| Formula | Symmetry | Method | Result | measured |
|---|---|---|---|---|
| AuGaO2 | R-3m | r2SCAN shifted to the HSE06 gap | n⊥c (λ = 589 nm) 2.92; c-axis refractive index at 589 nm 2.35 | - |
| Rb₃PtH₅ | P4/mbm, no. 127 | r2SCAN shifted to the HSE06 gap | n⊥c (λ = 589 nm) 1.82; c-axis refractive index at 589 nm 1.83 | - |
| La₂USe₅ | Pnma, no. 62 | r2SCAN+rVV10 shifted to the HSE06 gap | RI at 589 nm (along a) 3.01; refractive index along the b axis at 589 nm 3.30; c-axis refractive index at 589 nm 3.07 | - |
| C₉H₁₃NO₄ | P2₁, no. 4 | r2SCAN+rVV10 shifted to the HSE06 gap | index of refraction at 589 nm for light polarized 43° from the c-axis 1.53; refractive index along the b axis at 589 nm 1.59; refractive index at 589 nm in a direction 28° from the a axis 1.68 | - |
| ZnPt(NH3)4(C2O4)2·4H2O | Immm | r2SCAN+rVV10 shifted to the HSE06 gap | RI at 589 nm (along a) 1.53; refractive index along the b axis at 589 nm 1.59; c-axis refractive index at 589 nm 1.71 | - |
| Rb3GeF7 | R-3m | r2SCAN shifted to the HSE06 gap | n⊥c (λ = 589 nm) 1.41; c-axis refractive index at 589 nm 1.42 | - |
| LiAc₂RuO₆ | C2/m, no. 12 | r2SCAN shifted to the HSE06 gap | RI at 589 nm (almost normal to the bc plane) 2.41; refractive index at 589 nm in a direction 45° from the b axis 2.42; index of refraction at 589 nm for light polarized 45° from the c-axis 2.46 | - |
| TlCuAlF₆ | C2, no. 5 | r2SCAN shifted to the HSE06 gap | index of refraction at 589 nm for light polarized 18° from the c-axis 1.49; refractive index along the b axis at 589 nm 1.50; refractive index at 589 nm in a direction 18° from the a axis 1.52 | - |
| SrBePaN₃ | P2₁/m, no. 11 | r2SCAN shifted to the HSE06 gap | refractive index at 589 nm in a direction 38° from the a axis 2.33; index of refraction at 589 nm for light polarized 50° from the c-axis 2.62; refractive index along the b axis at 589 nm 2.64 | - |
| BaLa₄Cu₅O₁₂ | P4/m, no. 83 | r2SCAN shifted to the HSE06 gap | n⊥c (λ = 589 nm) 2.53; c-axis refractive index at 589 nm 2.84 | - |
| C28H18N4O4S4 | P-1 | r2SCAN+rVV10 shifted to the HSE06 gap | refractive index at 589 nm in a direction 23° from the a axis 1.88; refractive index at 589 nm in a direction 45° from the b axis 2.07; index of refraction at 589 nm for light polarized 33° from the c-axis 2.17 | - |
| Li₂PbSnCl₆ | R3, no. 146 | r2SCAN shifted to the HSE06 gap+SOC | n⊥c (λ = 589 nm) 2.10; c-axis refractive index at 589 nm 2.07 | - |
| Ag₂Al₂Te₃S | C2, no. 5 | r2SCAN+rVV10 shifted to the HSE06 gap | refractive index at 589 nm in a direction 17° from the a axis 2.85; refractive index along the b axis at 589 nm 2.90; index of refraction at 589 nm for light polarized 44° from the c-axis 2.94 | - |
| Cs₃NaIrO₆ | R-3c, no. 167 | r2SCAN shifted to the HSE06 gap | n⊥c (λ = 589 nm) 2.50; c-axis refractive index at 589 nm 1.14 | - |
| wurtzite LiCl | - | r2SCAN shifted to the HSE06 gap | n⊥c (λ = 589 nm) 1.59; c-axis refractive index at 589 nm 1.60 | LiCl (Fm-3m): refractive index 1.662 (at 589.3 nm, immersion method) |
| BaAl₂O₄ | Ama2, no. 40 | r2SCAN shifted to the HSE06 gap | RI at 589 nm (along a) 1.68; refractive index along the b axis at 589 nm 1.69; c-axis refractive index at 589 nm 1.68 | BaAl2O4 (P63): refractive index 1.683 (at 589 nm) |
| KBaCuH₄ | P2₁/m, no. 11 | r2SCAN shifted to the HSE06 gap | c-axis refractive index at 589 nm 1.94; refractive index along the b axis at 589 nm 2.01; n(589 nm) for E ⊥ bc 2.03 | - |
| RbK₂LaCl₆ | R3, no. 146 | r2SCAN+rVV10 shifted to the HSE06 gap | n⊥c (λ = 589 nm) 1.58; c-axis refractive index at 589 nm 1.57 | - |
| CaAl₂TeO₆ | C2/c, no. 15 | r2SCAN shifted to the HSE06 gap | refractive index along the b axis at 589 nm 1.82; refractive index at 589 nm in a direction 4° from the a axis 1.88; refractive index at 589 nm nearly normal to the ab plane 1.93 | - |
| tetragonal Rb2TeBr6 | I4/m | r2SCAN+rVV10 shifted to the HSE06 gap | n⊥c (λ = 589 nm) 2.41; c-axis refractive index at 589 nm 2.40 | - |
| C14H14BrNO2 | Cc | r2SCAN+rVV10 shifted to the HSE06 gap | index of refraction at 589 nm for light polarized 47° from the c-axis 1.61; refractive index along the b axis at 589 nm 1.74; refractive index at 589 nm in a direction 33° from the a axis 1.85 | - |
| C₄H₁₂N₂O₈SeU | C2/m, no. 12 | r2SCAN+rVV10 shifted to the HSE06 gap | index of refraction at 589 nm for light polarized 28° from the c-axis 1.64; refractive index along the b axis at 589 nm 1.70; refractive index at 589 nm in a direction 34° from the a axis 1.71 | - |
| LiMnSb | P4/nmm, no. 129 | r2SCAN shifted to the HSE06 gap | n⊥c (λ = 589 nm) 3.93; c-axis refractive index at 589 nm 3.62 | - |
| Ba4Nb2O9 | P63/m | r2SCAN shifted to the HSE06 gap | n⊥c (λ = 589 nm) 2.01; c-axis refractive index at 589 nm 1.93 | - |
| K₂RaNb₂O₇ | I4/mmm, no. 139 | r2SCAN shifted to the HSE06 gap | n⊥c (λ = 589 nm) 2.12; c-axis refractive index at 589 nm 2.15 | - |
| Nb₂Te₉ | P-1, no. 2 | r2SCAN+rVV10 shifted to the HSE06 gap | refractive index at 589 nm in a direction 21° from the a axis 3.74; n(589 nm, E nearly ⊥ ac) 3.63; index of refraction at 589 nm for light polarized 25° from the c-axis 3.77 | - |
| Tl₂NiNp₃O₁₂ | C2/m, no. 12 | r2SCAN shifted to the HSE06 gap | refractive index at 589 nm in a direction 18° from the a axis 2.26; index of refraction at 589 nm for light polarized 13° from the c-axis 2.28; refractive index along the b axis at 589 nm 2.31 | - |
| Mg(ClO₃)₂·6H₂O | P2₁/c, no. 14 | r2SCAN+rVV10 shifted to the HSE06 gap | index of refraction at 589 nm for light polarized 9° from the c-axis 1.46; refractive index along the b axis at 589 nm 1.57; RI at 589 nm (almost normal to the bc plane) 1.57 | - |
| C₃H₉Cl₂CuNO₂ | P2₁/c, no. 14 | r2SCAN+rVV10 shifted to the HSE06 gap | refractive index at 589 nm in a direction 47° from the a axis 1.57; index of refraction at 589 nm for light polarized 38° from the c-axis 1.71; refractive index along the b axis at 589 nm 1.71 | - |
| CdBe₂Se₃ | Fdd2, no. 43 | r2SCAN shifted to the HSE06 gap | RI at 589 nm (along a) 2.56; refractive index along the b axis at 589 nm 2.54; c-axis refractive index at 589 nm 2.50 | - |
| Tl₂VF₆ | Immm, no. 71 | r2SCAN+U shifted to the HSE06 gap | RI at 589 nm (along a) 1.74; refractive index along the b axis at 589 nm 1.77; c-axis refractive index at 589 nm 1.73 | - |
| Sn(SeO₃)₂ | R3, no. 146 | r2SCAN+rVV10 shifted to the HSE06 gap | n⊥c (λ = 589 nm) 1.98; c-axis refractive index at 589 nm 1.79 | - |